Computed values

Calculations on MgAgZnGa₂ [#63] with r2SCAN meta-GGA yield a shear modulus of 23.1 GPa, a Young's modulus of 62.4 GPa, a Poisson ratio of 0.35, a density of 6.41 g/cm³, a hydrostatic bulk modulus of 70.2 GPa and a universal anisotropy index of 0.88. Calculations on a rock-salt InTe(111)/orthorhombic Ag₃AsS₄(010) junction with r2SCAN+rVV10 yield a shortest distance across of 2.42 Å and an interface dipole of -1.09 eV. With HSE06 hybrid DFT, we obtain for MgZr4O9 [C2/m] a calculated least direct gap of 5.37 eV and a calculated band gap with spin-orbit coupling of 5.31 eV. Calculations on a cubic TaC(100)/orthorhombic BaTiO₃(100) junction with r2SCAN+rVV10 yield a shortest distance across of 2.05 Å and an interface dipole of -0.52 eV. Calculations on a random solid solution of Pb₀.₂₅₇Sr₀.₇₄₃Te [#225] with HSE06 hybrid DFT yield a calculated band gap with spin-orbit coupling of 2.56 eV and a calculated gap bowing of 1.80 eV. Calculations on MgZr [P4/nmm] with r2SCAN meta-GGA yield an elastic constant (C11) of 135 GPa, an elastic constant (C12) of 12.4 GPa, an elastic constant (C13) of 39.4 GPa, an elastic constant (C33) of 75.5 GPa, an elastic constant (C44) of 52.7 GPa and an elastic constant (C66) of 6.8 GPa. Calculations on double perovskite Cs₂KAgF₆ with r2SCAN meta-GGA yield a field gradient Vzz (F) of 12.8 ×10²¹ V/m² and a field gradient's asymmetry (F) of 0.00. Calculations on PbPdSi(P₂O₇)₂ [#11] with r2SCAN meta-GGA yield an electron Frohlich coupling of 17.5 and a mean longitudinal polar phonon of 47 meV. Calculations on Hg₃BiI₃ [#6] (-4.5% uniaxial strain parallel to [010]) with PET-MAD-S 1.6 (machine-learned potential) yield a volume of 39 Å³ per atom. Calculations on a 2D sheet of zinc(II) chloride (strained +0.75% along both in-plane axes) with PBEsol+U yield an electron affinity of 2.9 eV. Calculations on PuB12 [Fm-3m] with r2SCAN meta-GGA yield a mean Bader charge (Pu) of 1.67 e and a mean Bader charge (B) of -0.14 e. Calculations on Li2CdGeS4 [I-42m] with r2SCAN meta-GGA yield a volume of 21 Å³ per atom. Measurements on Li2CdGeS4 (Pmn21) find a volume of 21.10 Å³/atom (296 K, diffraction).